With GW (G0W0 from PBEsol), we obtain for antimony pentaselenide (Sb2Se5) [#43] a computed smallest direct gap of 2.138 eV.
With TM, we obtain for a two-dimensional structure of Hf3TiS8 (hafnium titanium sulfide) a computed smallest direct gap of 0.855 eV.
With MS-PBEl, we obtain for the (0 1 0) face of LiSnBr3 (lithium tin bromide) [#11] (film thickness 6.5 Å) a computed smallest direct gap of 2.406 eV.
With HSE06, we obtain for Cs2LiRhF6 [P-3m1] a computed smallest direct gap of 4.768 eV.
With B3LYP, we obtain for CdI2-type silicon disulfide [#164] (uniaxial strain ε = +0.75% along [11-20]) a computed smallest direct gap of 3.413 eV.
Calculations on K2CdThTe4 (potassium cadmium thorium telluride) [#10] with PBEsol yield a computed smallest direct gap of 1.148 eV.
With GW (G0W0 from PBE), we obtain for InAu2AsTe4 [#1] a computed smallest direct gap of 0.764 eV.
With DD-PBE0, we obtain for ZrSi3O8 [#65] a computed smallest direct gap of 5.474 eV.
Calculations on KRhS2 (potassium rhodium sulfide) [#166] (lattice parameters set to AgRhS2 values) with r2SCAN yield a computed smallest direct gap of 0.652 eV.
Calculations on zirconium triselenide (ZrSe3) [#11] (uniaxial strain ε = +1.6% along [001]) with GFN1-xTB (tight binding) (remark: doubtful: it relaxed to a cell whose proportions differ from the given one's by over 8%) yield a computed smallest direct gap of 0.509 eV.
Calculations on MgAl2SnO6 (magnesium aluminum tin oxide) [#164] with HSE06 yield a computed smallest direct gap of 1.504 eV.
With evGW0@r2SCAN, we obtain for SrTiSi2O7 [Cmcm] a computed smallest direct gap of 7.689 eV.
With HSE06, we obtain for AlBN2 [#6] (+1.5% biaxial strain parallel to (100)) a computed smallest direct gap of 4.521 eV.
With rVV10, we obtain for BiRhI6 [C2] a computed smallest direct gap of 1.065 eV.
With DD-RSH-CAM, we obtain for K3Mg2F7 (potassium magnesium fluoride) [#139] a computed smallest direct gap of 13.72 eV and a median energy of the optical transitions of 25.51 eV.
Calculations on MgAl2TiO6 [R3] (-3.6% uniaxial strain along [0001]) with evGW0@PBEsol yield a computed smallest direct gap of 6.408 eV.
With GW (G0W0 from HSE06), we obtain for CuBS2 [#122] (+1% biaxial strain parallel to (110)) a computed smallest direct gap of 2.849 eV. In experiments on unstrained CuBS2 (I-42d), the band gap is 3.61 eV (powder, UV-Vis diffuse reflectance).
Calculations on cesium uranate (Cs2UO4) [#65] with r2SCAN50 yield a computed smallest direct gap of 7.329 eV.
With HSE06, we obtain for ZnHg4Se2Te3 [#119] a computed smallest direct gap of 0.234 eV.
Calculations on SrLaAsS [R3m] (+1.8% shear strain between [11-20] and [0001]) with HSE06 yield a computed smallest direct gap of 1.627 eV.
With r2SCAN+D4, we obtain for Al3PAsSb [#156] a computed smallest direct gap of 0.917 eV.
Calculations on In3Al2As5 (indium aluminum arsenide) [#119] with r2SCAN yield a computed smallest direct gap of 0.855 eV.
Calculations on Tl2CdZnF6 (thallium cadmium zinc fluoride) [#123] (pressure: 2 GPa) with HSE06 yield a computed smallest direct gap of 5.177 eV.
Calculations on strontium orthoplumbate (Sr2PbO4) [#139] (lattice parameters set to Sr2GeO4 values) with RS-DDH yield a computed smallest direct gap of 5.557 eV. In experiments on unstrained Sr2PbO4 (orthorhombic Pbam), the band gap is 1.75 eV (powder, 300 K, UV-Vis diffuse reflectance).